Calculated properties

Formula, Symmetry, Case, Method, Remark, Result, experiment
Sr3V2O8, No. 166, "Ir substitutional on Sr (10-fold site), 1 out of 6", BLYP, doubtful, calculated largest gap near EF 1.057 eV, "undoped Sr3V2O8 (R-3m): optical gap 3.75 eV (powder, diffuse reflectance edge)"
Rb2ScAgF6, No. 139, "O substitutional on F, 1 out of 18", DFT-HSE06, -, calculated largest gap near EF 3.383 eV; calculated electronic gap between occupied and empty levels 1.345 eV; net μ_spin per cell 1 μB; maximum spin magnetic moment on a single atom 0.510 μB, -
Ti2Si3C5, No. 44, -, mTASK, -, calculated largest gap near EF 1.464 eV; calculated electronic gap between occupied and empty levels 1.464 eV, -
Cu2CdSnTe4, I-42m, "Fe substituting for Cu, 1 in 8", DFT-HSE06, doubtful, calculated largest gap near EF 0.501 eV, -
K2LiGaAs2, No. 64, "Pb substitutional on Ga, 1 out of 4", DFT-HSE06, -, calculated largest gap near EF 0.337 eV; calculated electronic gap between occupied and empty levels 0.210 eV; net μ_spin per cell 0.998 μB; maximum spin magnetic moment on a single atom 0.093 μB, -
ordered Cd0.25Hg0.25Zn0.5S, No. 6, "neutral Cd antisite on the Zn site (site 2 of 2), 32 atoms per supercell", sX-LDA, -, calculated largest gap near EF 1.539 eV; calculated electronic gap between occupied and empty levels 1.539 eV, -
Al6PAs5, No. 115, "neutral As vacancy defect (site 1 of 3), 48 atoms per supercell", RS-DDH, doubtful, calculated largest gap near EF 0.897 eV; net μ_spin per cell 1 μB, -
CdZn2Te3, No. 20, "neutral Te vacancy defect (next to 2 Cd and 2 Zn), 24 atoms per supercell", DFT-r2SCAN, -, calculated largest gap near EF 1.681 eV; calculated electronic gap between occupied and empty levels 1.681 eV, -
3R-InSe, -, -, HSEsol, -, calculated largest gap near EF 0.633 eV; calculated electronic gap between occupied and empty levels 0.633 eV, "band gap 1.32 eV (rhombohedral, indirect)"
CsC2N2I3, No. 59, "Si substitutional on N, 1 out of 8", DFT-PBEsol, -, calculated largest gap near EF 2.013 eV; calculated electronic gap between occupied and empty levels 0.032 eV, -
ordered TiPtGe0.75Si0.25, No. 160, "vanadium substitutional on Ti (site 1 of 4), 1 out of 12", r²SCANh, doubtful, calculated largest gap near EF 0.866 eV, -
Ba2LaFeO6, No. 225, "Sc substitutional on La, 1 out of 4", DFT-HSE06, -, calculated largest gap near EF 1.210 eV; calculated electronic gap between occupied and empty levels 1.210 eV; net μ_spin per cell 12 μB; maximum spin magnetic moment on a single atom 2.907 μB, -